First-principles data

formula, space group, system, theory, remark, result, measured
RhMg2Sr, "Cmcm, no. 63", -, r2SCAN, -, shear modulus 23.2 GPa; Young's modulus 58.6 GPa; Poisson ratio 0.26; density 4.06 g/cm³; hydrostatic bulk modulus 39.9 GPa; universal anisotropy index 0.47, -
RuSc/ZrO2 gate stack, -, -, r2SCAN, a learned potential made the glass; this method failed a lab check: effective work function on HfO₂, effective work function 3.724 eV, -
YbRhF6, Fm-3m, -, r2SCAN, -, "electrons per atom (filled shells, F 2p) 5.6; band centre from the valence band top (filled shells, F 2p) -4.28 eV", -
SrHfZr2N4, R3m, -, r2SCAN, -, formation energy -1.77 eV/atom, -
CaAs2P, P-1, -, r2SCAN+rVV10, -, formation energy -0.71 eV/atom, -
PbBrCl, "Pnma, no. 62", electron carriers, HSE06 + spin-orbit coupling, -, Seebeck coefficient at 300 K (doping 1e+18 per cm³) -660 μV/K; Seebeck coefficient at 300 K (doping 1e+19 per cm³) -462 μV/K; Seebeck coefficient at 300 K (doping 1e+20 per cm³) -269 μV/K; Seebeck coefficient at 300 K (doping 1e+21 per cm³) -102 μV/K, -
InKSe, "Cmcm, no. 63", "(001) facet, 13.0 Å thick", PBEsol, -, surface electron affinity 2.90 eV, -
Zn3PdMg4, "P4/mmm, no. 123", -, r2SCAN, -, volume 16.9 Å³/atom, -
In2CaO4, "Fd-3m, no. 227", -, WC, doubtful, hole mass (harmonic mean over directions) 1.762 m_e, -
ZrGeTe4, Cmc21, -, r2SCAN+rVV10, -, nearest neighbours (Ge–Te) 2.68 Å; nearest neighbours (Te–Te) 2.74 Å; nearest neighbours (Zr–Ge) 2.86 Å, -
Zr2ON2, P1, -, r2SCAN + spin-orbit coupling, -, valence spin splitting 5 meV; conduction spin splitting 0.00 meV, -
CuEuF6, "R-3, no. 148", -, r2SCAN shifted to the HSE06 gap, -, refractive index at long wavelengths 1.61; electronic permittivity 2.60; refractive index at 589 nm 1.64; birefringence at long wavelengths 0.053; birefringence at 589 nm 0.067; Abbe number 25, -
Al3In4P4As3, "R3m, no. 160", -, MACE-MPA-0 (machine-learned potential), -, volume 25.1 Å³/atom, -
CdHgZn2Se4, P3m1, -, optB86b-vdW, -, volume 26.2 Å³/atom, -
CdAg2SiTeSe3, "P1, no. 1", (011) facet, r2SCAN, -, surface energy 0.27 J/m2, -
RbK2PS4, "I-42m, no. 121", -, PBEsol, -, lowest optical phonon at the zone centre (negative if imaginary) 37.90 cm⁻¹; mean electronic relative permittivity 3.322; long-wavelength refractive index (mean over directions) 1.823; birefringence (extraordinary less ordinary index) -0.009, -
WNaKO2F4, "P4/nmm, no. 129", "neutral tungsten-on-sodium antisite, 36-atom simulation cell", r2SCANh, doubtful, calculated widest gap near the Fermi level 1.296 eV, -
β-Pt3Nb, -, -, SCAN, -, formation energy -0.81 eV/atom, -
ZnSr2AsN, "P2_1/m, no. 11", hole-type charge carriers, HSE06 + spin-orbit coupling, -, "highest power factor over relaxation time (with a coefficient of at least 100 microvolt per K, 300 K) 8.1 ×10¹⁰ W/(m K² s)", -
CuLaOSe, "P4/nmm, no. 129", -, BEEF-vdW, -, lattice constant a 4.102 Å; lattice constant c 8.914 Å, "a = 4.067, c = 8.801 Å"
Mn3LiSe2S4, "P-3m1, no. 164", -, r2SCAN+rVV10, -, site moments (Se) -0.16 μB, -
Np3ScRb2O12, "C2/m, no. 12", -, r2SCAN+U, -, energy above hull 55 meV/atom; density 5.79 g/cm³, -
CdMg4Te5, "I-4, no. 82", -, "derived from HSE06, and from the study of doping limits (r2SCAN, against HSE06's band edges)", -, span between the two doping limits 2.50 eV, -
GaAl2N3, Cm, at 300 K, r2SCAN, -, median free path (heat carriers) 620 nm; median speed (heat carriers) 5.0 km/s; median lifetime (heat carriers) 100 ps, -